Calculations on triclinic GeV2O6 (#2) with r2SCAN yield a hull distance of 73 meV atom⁻¹, a cohesive energy (E_coh) of 5.66 eV/atom, a DOS at the Fermi level of 0.05 per eV per atom, a band-structure Sommerfeld coefficient γ_band of 1.08 mJ/(mol K²) and a density of 4.85 g/cm3.
With r2SCAN, we obtain for monoclinic IrSrO3 (#15) a hull distance of 79 meV atom⁻¹, a cohesive energy (E_coh) of 5.25 eV/atom, a DOS at the Fermi level of 0.38 per eV per atom, a band-structure Sommerfeld coefficient γ_band of 4.45 mJ/(mol K²), a density of 8.07 g/cm3 and a formation energy with SOC of -1.784 eV/atom. As measured, IrSrO3 (Pnma) has a Sommerfeld coefficient of 3 mJ/(mol K²).
Calculations on cubic quadruple perovskite Mn7SrO12 with r2SCAN yield a hull distance of 0.0 meV atom⁻¹, a cohesive energy (E_coh) of 5.15 eV/atom, a DOS at the Fermi level of 0.13 per eV per atom, a band-structure Sommerfeld coefficient γ_band of 6.2 mJ/(mol K²) and a density of 5.45 g/cm3.
With r2SCAN, we obtain for rhombohedral IrPb2AgO6 (#146) a hull distance of 67 meV atom⁻¹, a cohesive energy (E_coh) of 4.13 eV/atom, a DOS at the Fermi level of 0.22 per eV per atom, a band-structure Sommerfeld coefficient γ_band of 5.1 mJ/(mol K²), a density of 9.51 g/cm3 and a formation energy with SOC of -0.812 eV/atom.
Calculations on hexagonal Zn6ZrHf (#187) with r2SCAN yield a hull distance of 8 meV atom⁻¹, a cohesive energy (E_coh) of 2.89 eV/atom, a DOS at the Fermi level of 0.44 per eV per atom, a band-structure Sommerfeld coefficient γ_band of 8.32 mJ/(mol K²), a density of 8.68 g/cm3 and a formation energy with SOC of -0.276 eV/atom.
With r2SCAN, we obtain for trigonal Zr2O (#164) a hull distance of 73 meV atom⁻¹, a cohesive energy (E_coh) of 6.65 eV/atom, a DOS at the Fermi level of 0.28 per eV per atom, a band-structure Sommerfeld coefficient γ_band of 1.98 mJ/(mol K²) and a density of 6.83 g/cm3.
Calculations on NaSr3RhO6 (R-3c) with r2SCAN yield a hull distance of 0.0 meV atom⁻¹, a cohesive energy (E_coh) of 4.90 eV/atom, a DOS at the Fermi level of 0.19 per eV per atom, a band-structure Sommerfeld coefficient γ_band of 4.8 mJ/(mol K²) and a density of 5.26 g/cm3.
Calculations on rhombohedral ZnAu4Mg2Sc (#166) with r2SCAN yield a hull distance of 64 meV atom⁻¹, a cohesive energy (E_coh) of 3.40 eV/atom, a DOS at the Fermi level of 0.41 per eV per atom, a band-structure Sommerfeld coefficient γ_band of 7.76 mJ/(mol K²), a density of 11.21 g/cm3 and a formation energy with SOC of -0.589 eV/atom.
Calculations on tetragonal AlIr2NbLa (#119) with r2SCAN yield a hull distance of 9 meV atom⁻¹, a cohesive energy (E_coh) of 6.45 eV/atom, a DOS at the Fermi level of 1.23 per eV per atom, a band-structure Sommerfeld coefficient γ_band of 14.45 mJ/(mol K²), a density of 10.7 g/cm3 and a formation energy with SOC of -0.816 eV/atom.
Calculations on rhombohedral InPd2Sr (#166) with r2SCAN yield a hull distance of 15 meV atom⁻¹, a cohesive energy (E_coh) of 3.79 eV/atom, a DOS at the Fermi level of 0.45 per eV per atom, a band-structure Sommerfeld coefficient γ_band of 4.28 mJ/(mol K²) and a density of 7.19 g/cm3.
Calculations on cubic FeZnBa2O6 (#225) with r²SCAN+U yield a hull distance of 114 meV atom⁻¹, a DOS at the Fermi level of 0.57 per eV per atom, a band-structure Sommerfeld coefficient γ_band of 13.4 mJ/(mol K²) and a density of 6.46 g/cm3.
Calculations on ScCoGe (P4/nmm) with r2SCAN yield a hull distance of 39 meV atom⁻¹, a cohesive energy (E_coh) of 4.86 eV/atom, a DOS at the Fermi level of 0.35 per eV per atom, a band-structure Sommerfeld coefficient γ_band of 2.46 mJ/(mol K²) and a density of 6.12 g/cm3.
Calculations on tetragonal Pt2Y3 (#127) with r2SCAN yield a hull distance of 31 meV atom⁻¹, a cohesive energy (E_coh) of 5.85 eV/atom, a DOS at the Fermi level of 0.54 per eV per atom, a band-structure Sommerfeld coefficient γ_band of 6.35 mJ/(mol K²), a density of 9.18 g/cm3 and a formation energy with SOC of -1.091 eV/atom.
Calculations on tetragonal Ru2DyP2 (#139) with r2SCAN yield a hull distance of 0.0 meV atom⁻¹, a DOS at the Fermi level of 0.37 per eV per atom, a band-structure Sommerfeld coefficient γ_band of 4.30 mJ/(mol K²) and a density of 9.16 g/cm3.
Calculations on monoclinic Ni19Si12 (#5) with r2SCAN yield a hull distance of 35 meV atom⁻¹, a cohesive energy (E_coh) of 5.14 eV/atom, a DOS at the Fermi level of 0.50 per eV per atom, a band-structure Sommerfeld coefficient γ_band of 36.9 mJ/(mol K²) and a density of 6.83 g/cm3.
Calculations on Mg2Au5Ga (Pbam) with r2SCAN yield a hull distance of 34 meV atom⁻¹, a cohesive energy (E_coh) of 3.31 eV/atom, a DOS at the Fermi level of 0.25 per eV per atom, a band-structure Sommerfeld coefficient γ_band of 4.80 mJ/(mol K²), a density of 13.37 g/cm3 and a formation energy with SOC of -0.396 eV/atom.
Calculations on orthorhombic Zn4Cu3Zr2 (#69) with r2SCAN yield a hull distance of 99 meV atom⁻¹, a cohesive energy (E_coh) of 3.39 eV/atom, a DOS at the Fermi level of 0.57 per eV per atom, a band-structure Sommerfeld coefficient γ_band of 12.06 mJ/(mol K²) and a density of 7.80 g/cm3.
With r2SCAN, we obtain for tetragonal SnAu2Ag2 (#127) a hull distance of 90 meV atom⁻¹, a cohesive energy (E_coh) of 3.17 eV/atom, a DOS at the Fermi level of 0.29 per eV per atom, a band-structure Sommerfeld coefficient γ_band of 3.45 mJ/(mol K²), a density of 12.36 g/cm3 and a formation energy with SOC of 0.004 eV/atom.
With r2SCAN, we obtain for Ca2AgSi3 (Fddd) a hull distance of 0.0 meV atom⁻¹, a cohesive energy (E_coh) of 4.02 eV/atom, a DOS at the Fermi level of 0.17 per eV per atom, a band-structure Sommerfeld coefficient γ_band of 2.40 mJ/(mol K²) and a density of 3.51 g/cm3.
Calculations on HfZrCo4 (F-43m) with r2SCAN yield a hull distance of 37 meV atom⁻¹, a cohesive energy (E_coh) of 5.40 eV/atom, a DOS at the Fermi level of 0.51 per eV per atom, a band-structure Sommerfeld coefficient γ_band of 7.26 mJ/(mol K²), a density of 10.14 g/cm3 and a formation energy with SOC of -0.247 eV/atom.
With r2SCAN, we obtain for orthorhombic ZnCu2 (#63) a hull distance of 5 meV atom⁻¹, a cohesive energy (E_coh) of 3.17 eV/atom, a DOS at the Fermi level of 0.25 per eV per atom, a band-structure Sommerfeld coefficient γ_band of 1.80 mJ/(mol K²) and a density of 8.83 g/cm3.
With r2SCAN, we obtain for monoclinic IrNi5Ti6 (#12) a hull distance of 34 meV atom⁻¹, a cohesive energy (E_coh) of 5.35 eV/atom, a DOS at the Fermi level of 0.67 per eV per atom, a band-structure Sommerfeld coefficient γ_band of 19.0 mJ/(mol K²), a density of 7.84 g/cm3 and a formation energy with SOC of -0.472 eV/atom.
With r2SCAN, we obtain for monoclinic Sc6SbP2Se3 (#12) a hull distance of 39 meV atom⁻¹, a cohesive energy (E_coh) of 5.12 eV/atom, a DOS at the Fermi level of 0.37 per eV per atom, a band-structure Sommerfeld coefficient γ_band of 10.4 mJ/(mol K²), a density of 4.60 g/cm3 and a formation energy with SOC of -1.699 eV/atom.
Calculations on monoclinic Ra5SiI5 (#12) with r²SCAN+rVV10 yield a hull distance of 47 meV atom⁻¹, a cohesive energy (E_coh) of 3.32 eV/atom, a DOS at the Fermi level of 0.38 per eV per atom, a band-structure Sommerfeld coefficient γ_band of 9.8 mJ/(mol K²), a density of 5.43 g/cm3 and a formation energy with SOC of -1.453 eV/atom.
Calculations on Nb13Pt3 (Amm2) with r2SCAN yield a hull distance of 92 meV atom⁻¹, a cohesive energy (E_coh) of 6.57 eV/atom, a DOS at the Fermi level of 0.83 per eV per atom, a band-structure Sommerfeld coefficient γ_band of 31.4 mJ/(mol K²), a density of 10.68 g/cm3 and a formation energy with SOC of -0.280 eV/atom.
Calculations on orthorhombic AuVTi2 (#40) with r2SCAN yield a hull distance of 0.0 meV atom⁻¹, a cohesive energy (E_coh) of 4.69 eV/atom, a DOS at the Fermi level of 0.63 per eV per atom, a band-structure Sommerfeld coefficient γ_band of 5.92 mJ/(mol K²), a density of 8.96 g/cm3 and a formation energy with SOC of -0.362 eV/atom.
Calculations on cubic AgPd4Sr (#216) with r2SCAN yield a hull distance of 43 meV atom⁻¹, a cohesive energy (E_coh) of 3.85 eV/atom, a DOS at the Fermi level of 0.60 per eV per atom, a band-structure Sommerfeld coefficient γ_band of 8.52 mJ/(mol K²) and a density of 9.32 g/cm3.
With r2SCAN, we obtain for MgNi3Ga2 (P63/mmc) a hull distance of 6 meV atom⁻¹, a cohesive energy (E_coh) of 3.92 eV/atom, a DOS at the Fermi level of 0.34 per eV per atom, a band-structure Sommerfeld coefficient γ_band of 4.86 mJ/(mol K²) and a density of 7.29 g/cm3.
With r2SCAN, we obtain for cubic Ni16Mn6Si7 (#225) a hull distance of 0.0 meV atom⁻¹, a cohesive energy (E_coh) of 4.88 eV/atom, a DOS at the Fermi level of 0.56 per eV per atom, a band-structure Sommerfeld coefficient γ_band of 38.6 mJ/(mol K²) and a density of 7.22 g/cm3.
Calculations on cubic PdNi4W (#216) with r2SCAN yield a hull distance of 35 meV atom⁻¹, a cohesive energy (E_coh) of 5.14 eV/atom, a DOS at the Fermi level of 0.77 per eV per atom, a band-structure Sommerfeld coefficient γ_band of 10.92 mJ/(mol K²), a density of 12.33 g/cm3 and a formation energy with SOC of -0.023 eV/atom.
Calculations on orthorhombic AgCuSr4N2 (#38) with r2SCAN yield a hull distance of 104 meV atom⁻¹, a cohesive energy (E_coh) of 3.38 eV/atom, a DOS at the Fermi level of 0.09 per eV per atom, a band-structure Sommerfeld coefficient γ_band of 1.76 mJ/(mol K²) and a density of 4.82 g/cm3.
Calculations on Ti2Ni2IrPdAl2 (P-4m2) with r2SCAN yield a hull distance of 29 meV atom⁻¹, a cohesive energy (E_coh) of 5.39 eV/atom, a DOS at the Fermi level of 0.68 per eV per atom, a band-structure Sommerfeld coefficient γ_band of 12.80 mJ/(mol K²), a density of 8.59 g/cm3 and a formation energy with SOC of -0.756 eV/atom.